DFT results

At the r2SCAN shifted to the HSE06 gap level, GaZn3TlO6 in R3m, rhombohedral shows a theoretical onset above band gap of 0.21 eV, an onset of direct absorption at 10 per μm of 3.53 eV, a direct absorption at 589 nm of 0.71 per μm and an efficiency of an ideal solar cell 0.5 μm thick by direct absorption of 18.1 %.

At the r2SCAN+rVV10 shifted to the HSE06 gap level, Ag2Hg2US6 in C2/m shows a refractive index at long wavelengths of 3.06, an electronic permittivity of 9.38, a refractive index at 589 nm of 2.77, a birefringence at long wavelengths of 0.351, a birefringence at 589 nm of 1.168 and an onset of direct absorption at 1 per μm of 1.24 eV.

At the SCAN+rVV10 level, ReRb3H6 in Fm-3m, cubic shows a net magnetic moment of 0.2 μB/atom.

At the r2SCAN+rVV10 level, C9H7ClN2S2 in P21 shows a mean Bader basin volume (C) of 9.8 Å³, a mean Bader basin volume (H) of 6.6 Å³, a mean Bader basin volume (N) of 16.4 Å³, a mean Bader basin volume (S) of 23.8 Å³ and a mean Bader basin volume (Cl) of 30.0 Å³.

According to r2SCAN + spin-orbit coupling, C20H22Cl2N2O6PdS2 in P-1 has a valence spin splitting of 0.00 meV, a valence spin splitting coefficient α of 0.00 eV Å, a conduction spin splitting of 0.00 meV and a conduction spin splitting coefficient α of 0.00 eV Å.

According to DFT-r2SCAN, AlGaSr in P-6m2, hexagonal has a field gradient Vzz (Sr) of -0.95 ×10²¹ V/m², a field gradient's asymmetry (Sr) of 0.00, a quadrupole coupling size (Sr) of 7.01 MHz, a highest NQR line (Sr) of 1.17 MHz, a field gradient Vzz (Ga) of 5.24 ×10²¹ V/m² and a field gradient's asymmetry (Ga) of 0.00.

In the lab, La2O3 (C-form, Ia-3) shows an optical gap of 5.6 eV (film, onset of strong absorption, UV absorption edge). In the lab, La2O3 (P-3m1) shows a band gap of 5.5 eV (optical edge). At the DFT-HSE06 level, lanthanum sesquioxide in Pnma, orthorhombic shows a theoretical least direct gap of 4.08 eV and a theoretical band gap with spin-orbit coupling of 3.82 eV.

At the r2SCAN+rVV10 level, Ga5AlCo4Ir2 in I4/mmm, tetragonal shows a net magnetic moment of 0.2 μB/atom.

According to DFT-r2SCAN, InCo5La12 in Immm, orthorhombic has a magnetisation of 0.015 T and a spin polarisation at Fermi level of 3 %.

At the r2SCAN+rVV10 level, the SiTe2 (01-11)/CaO (100) interface (remark: this method failed a lab check: work of separation) shows a work of separation of 0.26 J/m².

At the DFT-r2SCAN level, Ni2SrGe in Pmmn, orthorhombic shows a shear modulus of 30.8 GPa, a Young's modulus of 80.9 GPa, a Poisson ratio of 0.31, a density of 6.05 g/cm³, a hydrostatic bulk modulus of 70.4 GPa and a universal anisotropy index of 2.1.

At the DFT-r2SCAN level, InNaCs2H6 in Fm-3m, cubic shows a nearest neighbours (In–H) of 1.97 Å, a nearest neighbours (Na–H) of 2.45 Å and a nearest neighbours (Cs–H) of 3.14 Å.

At the DFT-r2SCAN level, Bi2Ge3O9 in P63/m, hexagonal shows a highest polar longitudinal frequency of 909 cm-1.

According to r2SCAN shifted to the HSE06 gap, Ag2MoO4 in Fd-3m has an onset of direct absorption at 10 per μm of 4.14 eV, a direct absorption at 589 nm of 0.00 per μm and an efficiency of an ideal solar cell 0.5 μm thick by direct absorption of 0.0 %.

At the DFT-r2SCAN level, Ca2Ir5InB2 in P4/mbm shows a colour CIELAB (L*) of 75, a colour CIELAB (a*) of -3, a colour CIELAB (b*) of 4 and a colour CIELAB (C*) of 5.

According to SevenNet-l3i5 (machine-learned potential), Ir2Pd2CoNi3Si4 in Fmm2 has a volume of 13 Å³/atom.

At the TM level, the (001) facet of GaPtBa in P213, cubic (10.2 Å film) (remark: doubtful: it includes the strain energy of another functional's geometry) shows a surface energy of 0.9 J/m2.

At the DFT-r2SCAN level, Pt3LaCa2 in Cmmm, orthorhombic shows a plasma frequency of 4.67 eV, a rms Fermi velocity of 7.42 ×10⁵ m/s, a resistivity times mean free path of 17.5 ×10⁻¹⁶ Ω m², a lowest plasma frequency of 4.60 eV, a highest plasma frequency of 4.72 eV and a resistivity times mean free path along best axis of 17.3 ×10⁻¹⁶ Ω m².

At the HSE12 level, CdV4O10 in Amm2, orthorhombic (-0.75% uniaxial strain along [001]) shows a net magnetic moment of 0.1 μB/atom.

According to DFT-r2SCAN, Zn11PdZr in C2/m, monoclinic has a states at the Fermi level per eV per atom of its element (Zr 4d) of 1.06, a states at the Fermi level per eV per atom of its element (Pd 4d) of 0.17 and a states at the Fermi level per eV per atom of its element (Zn 3d) of 0.007.

In experiments on VBO3 (R-3c), the saturation moment per atom is 0.362 μB (single crystal, static magnetisation). At the r2SCAN+D4 level, calcite-type vanadium(III) borate in R-3c, rhombohedral shows a net magnetic moment of 0.4 μB/atom.

At the DFT-HSE06 level, Cu3S2Se in R3m, rhombohedral (remark: doubtful: it includes the strain energy of another functional's geometry) shows a formation energy of -0.1 eV/atom.

According to r2SCAN+rVV10, SnIn4Se7 in Pc, monoclinic has an elastic constant (C44) of 10.2 GPa, an elastic constant (C55) of 7.6 GPa, an elastic constant (C66) of 7.5 GPa, an elastic constant (C15) of -1.5 GPa, an elastic constant (C25) of -0.3 GPa and an elastic constant (C35) of -2.7 GPa.

At the DFT-r2SCAN level, WV2C3 in Amm2 shows a theoretical band gap of 0.0 eV.

According to DFT-PBEsol, Sc6WO12 in R-3 (-2% uniaxial strain along [1-100]) (remark: doubtful) has a mean electron effective mass of 3.51 m_e.

According to DFT-r2SCAN, NbPa2AgO8 in I-4, tetragonal has an electron mass (in the ab plane) of 4.3 m_e.

At the DFT-r2SCAN level, barium zinc niobium oxide in P-3m1, trigonal shows an electrons per atom (filled shells, Ba 5p) of 5.9, a band centre from the valence band top (filled shells, Ba 5p) of -10.31 eV, an electrons per atom (filled shells, Zn 3d) of 10, a band centre from the valence band top (filled shells, Zn 3d) of -4.11 eV, an electrons per atom (filled shells, Nb 4d) of 2.6 and a band centre from the valence band top (filled shells, Nb 4d) of -3.26 eV.

According to DFT-r2SCAN, MoLaB3 in P21/m, monoclinic has a unscreened plasma energy of free electrons of 3.28 eV, a least unscreened plasma energy over polarisations of 2.57 eV, a lowest plasmon of 16.49 eV, a plasmonic quality −ε1/ε2 at 633 nm of 0.00, a sunlight absorbed by an opaque piece of 42 % and a daylight through a 10 nm film of 24 %.

At the DFT-r2SCAN level, Zn4Rh in I4/m, tetragonal shows a width of hyperbolic range of 0.00 eV and a mean interband ε2 from 800 to 2500 nm of 28.

According to DFT-r2SCAN, Ra7ThB6O18 in R-3, rhombohedral has a bulk modulus of 43 GPa.

According to DFT-r2SCAN, Cr4ZnAgS8 in F-43m, cubic has a formation energy of -0.9 eV/atom.

At the r2SCAN+rVV10 level, Ti2SrH6 in P21/c, monoclinic shows a density of 3.49 g/cm³, an energy above competing phases of 57 meV/atom, a cohesive energy of 3.42 eV/atom and a states at Fermi level of 0.26 per eV per atom.